DFT results

Crystal  Space group  System  Theory  Result
alumina  Cm, #8  pH: 7  a Pourbaix diagram (r2SCAN, with tabulated energies of ions and oxides)  energy above the Pourbaix hull at pH = 7 and E = 1.23 V 0.06 eV per atom; fraction of atoms, not counting oxygen and hydrogen, that pass into solution or the gas phase at pH 7 and a potential of 1.23 V 0.00 %
CuAlGeSiAs₄  I4̄, #82  pH: 7  a Pourbaix diagram (r2SCAN, with tabulated energies of ions and oxides)  energy above the Pourbaix hull at pH = 7 and E = 1.23 V 5.36 eV per atom; fraction of atoms, not counting oxygen and hydrogen, that pass into solution or the gas phase at pH 7 and a potential of 1.23 V 62 %; volume of oxygen-bearing solid decomposition products relative to the original volume at 1.23 V and pH 7 0.8